Simulation summary

DFT (r2SCAN) run on Mg₁₄NiBi in P6̄m2 finished: energy above hull (E_hull) = 88 meV per atom, energy of cohesion = 1.92 eV per atom, N(EF) = 0.41 per eV per atom, bare Sommerfeld coefficient = 15.4 mJ/(mol K²), density ρ = 2.92 g cm⁻³, spin-orbit-corrected formation energy per atom = 0.020 eV per atom
DFT (r2SCAN) run on BaSn₅ in P6/mmm finished: energy above hull (E_hull) = 69 meV per atom, energy of cohesion = 3.34 eV per atom, N(EF) = 0.48 per eV per atom, bare Sommerfeld coefficient = 6.84 mJ/(mol K²), density ρ = 6.66 g cm⁻³, spin-orbit-corrected formation energy per atom = -0.279 eV per atom; vs observed: Sommerfeld coefficient 10.8 mJ/(mol K²) (roughly, down to 0.4 K, by relaxation calorimetry, on a single crystal)
r²SCAN+rVV10 run on ZnSb in P1̄ finished: energy above hull (E_hull) = 27 meV per atom, energy of cohesion = 2.27 eV per atom, N(EF) = 0.07 per eV per atom, bare Sommerfeld coefficient = 0.34 mJ/(mol K²), density ρ = 6.05 g cm⁻³, spin-orbit-corrected formation energy per atom = -0.028 eV per atom; vs observed: ZnSb (Pbca): formation enthalpy -3.6 kcal/mol (298 K); ZnSb (orthorhombic, Pbca): density 6.33 g/cm³ (298 K)
DFT (r2SCAN) run on CoGa₂ in P4/mmm finished: energy above hull (E_hull) = 0.0 meV per atom, energy of cohesion = 3.67 eV per atom, N(EF) = 0.52 per eV per atom, bare Sommerfeld coefficient = 3.66 mJ/(mol K²), density ρ = 7.52 g cm⁻³
DFT (r2SCAN) run on MgFeAs in P4/nmm finished: energy above hull (E_hull) = 54 meV per atom, energy of cohesion = 3.50 eV per atom, N(EF) = 0.03 per eV per atom, bare Sommerfeld coefficient = 0.24 mJ/(mol K²), density ρ = 5.30 g cm⁻³
DFT (r2SCAN) run on YBi12O20 in I23 finished: energy above hull (E_hull) = 60 meV per atom, energy of cohesion = 4.09 eV per atom, N(EF) = 0.37 per eV per atom, bare Sommerfeld coefficient = 28.7 mJ/(mol K²), density ρ = 9.09 g cm⁻³, spin-orbit-corrected formation energy per atom = -1.253 eV per atom
DFT (r2SCAN) run on Sc₆Ni₁₆Ga₇ in Fm3̄m finished: energy above hull (E_hull) = 0.0 meV per atom, energy of cohesion = 4.64 eV per atom, N(EF) = 0.77 per eV per atom, bare Sommerfeld coefficient = 52.8 mJ/(mol K²), density ρ = 7.22 g cm⁻³
DFT (r2SCAN) run on Zr₃Co₈Au in P3m1 finished: energy above hull (E_hull) = 52 meV per atom, energy of cohesion = 5.07 eV per atom, N(EF) = 1.02 per eV per atom, bare Sommerfeld coefficient = 28.7 mJ/(mol K²), density ρ = 9.51 g cm⁻³, spin-orbit-corrected formation energy per atom = -0.221 eV per atom
r²SCAN+rVV10 run on EuCl4 in C2/m finished: energy above hull (E_hull) = 112 meV per atom, energy of cohesion = 3.37 eV per atom, N(EF) = 0.81 per eV per atom, bare Sommerfeld coefficient = 9.60 mJ/(mol K²), density ρ = 3.04 g cm⁻³
r²SCAN+U run on Bi₂ZnFeO₆ in P4mm finished: energy above hull (E_hull) = 101 meV per atom, N(EF) = 0.06 per eV per atom, bare Sommerfeld coefficient = 1.5 mJ/(mol K²), density ρ = 8.16 g cm⁻³, spin-orbit-corrected formation energy per atom = -1.281 eV per atom
DFT (r2SCAN) run on SrCu₄Ga₆ in P6̄m2 finished: energy above hull (E_hull) = 58 meV per atom, energy of cohesion = 3.35 eV per atom, N(EF) = 0.28 per eV per atom, bare Sommerfeld coefficient = 7.2 mJ/(mol K²), density ρ = 7.09 g cm⁻³
DFT (r2SCAN) run on HfNi2Cu in Pmmn finished: energy above hull (E_hull) = 47 meV per atom, energy of cohesion = 5.24 eV per atom, N(EF) = 0.47 per eV per atom, bare Sommerfeld coefficient = 4.44 mJ/(mol K²), density ρ = 11.44 g cm⁻³, spin-orbit-corrected formation energy per atom = -0.354 eV per atom